Simulation summary

We ran DFT-r2SCAN on C at an interstitial site (C$_{\mathrm{i}}$) in a-La$_{0.2}$Al$_{0.2}$O$_{0.6}$ (site average) (remark: the same calculation in HSE06 failed its lab check; a learned potential made the glass) and found that its transition level (+4/+3) above E$_{v}$ is 2.40 eV, its triple donor level (+3/+2) above E$_{v}$ is 1.03 eV, its double donor level (+2/+1) above E$_{v}$ is 2.71 eV, its donor level (+1/0) above E$_{v}$ is 2.84 eV, its acceptor ionization energy (0/−1) is 2.63 eV and its double acceptor level (−1/−2) above E$_{v}$ is 3.15 eV. We ran r²SCAN and r²SCAN+rVV10 on CuInSiTe$_{4}$ in I-4, no. 82 and found that its ε$_{∞}$ is 9.78, its ε$_{ion}$ is 2.04, its refractive index (RI) is 3.13, its birefringence Δn is 0.002, its reflectance in the transparent region below the gap is 0.266 and its α$_{e}$ is 38.4 Å³ per formula unit. We ran r²SCAN+rVV10 on C14H18CuMo4N10O13 in P-1 and found that its formation energy relative to the convex hull is 195 meV atom⁻¹, its cohesive energy is 4.99 eV/atom and its crystallographic density D$_{x}$ is 2.70 g/cm3. We ran DFT-HSE06 on SrPtNpO6 in P-31c and found that its calculated bandgap is 2.93 eV. When cesium nitrite in P3$_{1}$21, no. 152 is calculated with DFT-r2SCAN, the formation energy relative to the convex hull is 0.0 meV atom⁻¹, the cohesive energy is 3.78 eV/atom and the crystallographic density D$_{x}$ is 3.70 g/cm3. As measured, CsNO2 (cubic, Pm-3m) has a density of 3.5 g/cm³. We ran SevenNet-0 (machine-learned potential) on intermetallic Co$_{9}$Al$_{2}$Ga in Immm, no. 71 and found that its v$_{t}$ (polycrystal) is 2.683 km s⁻¹ and its Debye temperature (elastic) is 400.9 K. When sphalerite (zinc(II) sulfide) (biaxial ε$_{∥}$ = -2%, (110) plane) is calculated with LDA+U, the V/N is 17.3 Å³ per atom. Measurements on unstrained ZnS (F-43m) find a volume of 19.09 Å³/atom (diffraction). We ran DFT-r2SCAN on orthorhombic lithium copper vanadate (300 K) and found that its lattice thermal conductivity is 4.5 W/m-K, its isotopically pure κ$_{ph}$ is 4.5 W/m-K, its phonon thermal conductivity for a grain size of 100 nm is 3.6 W/m-K, its phononic thermal diffusivity is 1.5 mm²/s and its volumetric heat capacity at constant volume is 3.07 MJ/(m³ K). When the calcium nickel antimonide CaNiSb in Pnma, no. 62 is calculated with DFT-r2SCAN, the unscreened Drude plasma frequency ħω_p is 3.38 eV, the minimum unscreened ħω_p over polarizations is 2.68 eV, the energy of the lowest-lying plasmon is 14.89 eV, the percentage of solar radiation absorbed by an opaque slab is 56 %, the T$_{lum}$ (film thickness 10 nm) is 34 % and the width of the hyperbolic frequency range is 0.00 eV. When Se substituting for Te (Se$_{\mathrm{Te}}$) in ternary skutterudite Co$_{2}$Ge$_{3}$Te$_{3}$ (18f (0.05, 0.6, 0.6), growth conditions giving the lowest defect formation energy) is calculated with r²SCAN with HSE06 band edges, the defect formation energy E^f for a mid-gap Fermi level is 0.18 eV. We ran r²SCAN+rVV10 shifted to the HSE06 gap on C$_{28}$H$_{32}$ClCuN$_{8}$S$_{4}$ in I-4, no. 82 and found that its optical absorption edge at 1 μm⁻¹ (direct transitions only) is 3.84 eV, its calculated offset of the absorption onset above the band gap is 0.05 eV, its optical absorption edge at 10 μm⁻¹ (direct transitions only) is 3.88 eV, its absorption coefficient at 589 nm from direct transitions is 0.00 per μm and its ideal solar cell efficiency for a 0.5 μm thick absorber with direct absorption only is 0.2 %. When the barium tantalum vanadium oxide Ba$_{3}$Ta$_{2}$VO$_{9}$ in P-3m1, no. 164 is calculated with r²SCAN+U, the formation energy relative to the convex hull is 0.0 meV atom⁻¹, the crystallographic density D$_{x}$ is 7.82 g/cm3 and the SOC-corrected formation energy is -3.296 eV/atom. When intermetallic Fe$_{3}$Rh$_{12}$Ga in P4/mmm, no. 123 is calculated with DFT-r2SCAN, the Ga 4p orbital occupancy per atom is 2.2 and the occupied Ga 4p band center relative to the Fermi level is -3.99 eV. When intermetallic La$_{2}$TiPt$_{4}$Sn$_{3}$ in P-4m2, no. 115 is calculated with DFT-r2SCAN, the size of the spin moment per titanium atom with spin-orbit interaction included is 0.66 μ_B. When interstitial O in amorphous HfO2 (mean over sites) is calculated with DFT-r2SCAN (remark: the same calculation in HSE06 failed its lab check; a learned potential made the glass), the donor level (+1/0) above E$_{v}$ is 0.26 eV, the acceptor ionization energy (0/−1) is 1.19 eV, the double acceptor level (−1/−2) above E$_{v}$ is 0.81 eV and the transition level (0/−2) above E$_{v}$ is 1.00 eV. When monoclinic silver rhodanide is calculated with DFT-r2SCAN, the elastic stiffness C44 is 10.5 GPa, the elastic stiffness C55 is 14.0 GPa, the elastic stiffness C66 is 15.5 GPa, the elastic stiffness C15 is 12.8 GPa, the elastic stiffness C25 is 9.1 GPa and the elastic stiffness C35 is 7.3 GPa. We ran r²SCAN+rVV10 on PtICl$_{3}$ in C2/m, no. 12 and found that its density of states effective mass for electrons is 0.93 m0, its effective conduction band density of states (300 K) is 2.3e+19 cm^-3, its energy distance from the lowest conduction band to the next is 0.31 eV, its hole effective mass is 1.7 m0, its density-of-states mass m$_{d}$* for holes is 1.7 m0 and its N$_{V}$ (300 K) is 5.7e+19 cm^-3. We ran r²SCAN and r²SCAN+rVV10 on Ba1 Ca1 Mg1 Sb2 in No. 36 and found that its largest electro-optic tensor element r$_{ij}$ is 3.23 pm/V, its largest product of the cubed refractive index and the Pockels coefficient is 86.9 pm/V and its highest n³r normalized by the relative permittivity in the field direction is 4.94 pm/V. When intermetallic Pd$_{3}$Bi$_{2}$ in Ibam, no. 72 is calculated with DFT-r2SCAN, the width of the hyperbolic frequency range is 0.00 eV and the mean ε2 over 800–2500 nm (interband only, no Drude term) is 51. We ran DFT-HSE06 on Rb$_{2}$K$_{2}$AgAuAs$_{2}$ in Pm, no. 6 and found that its E$_{f}$ is -0.49 eV/atom. We ran r²SCAN+rVV10 on Li$_{2}$Ga$_{2}$Te$_{3}$Se in C2, no. 5 and found that its hole mass 15° off the a-axis is 0.24 m0, its hole effective mass along b is 0.97 m0 and its effective mass of holes at 15° to the ab-plane normal is 3.3 m0. We ran DFT-HSE06 on Ti8Fe2ZnCd in I4/mmm (+1.5% uniaxial strain along [001]) and found that its V/N is 15.7 Å³ per atom. We ran DFT-r2SCAN on intermetallic Sc$_{2}$Au$_{3}$In in P-3m1, no. 164 and found that its 400–700 nm absorption cross section per volume of a sphere in water in the small-particle limit is 20 μm²/μm³ and its 700–1350 nm absorption cross section per volume of a sphere in water in the small-particle limit is 5.3 μm²/μm³. When a-Hf$_{0.79}$Al$_{0.21}$O$_{x}$N$_{y}$ (N/(N+O) = 0.07) is calculated with r²SCAN with HSE06's shift (remark: a learned potential made the glass), the calculated E$_{Tauc}$ is 4.50 eV and the real part of the refractive index at 633 nm is 2.077.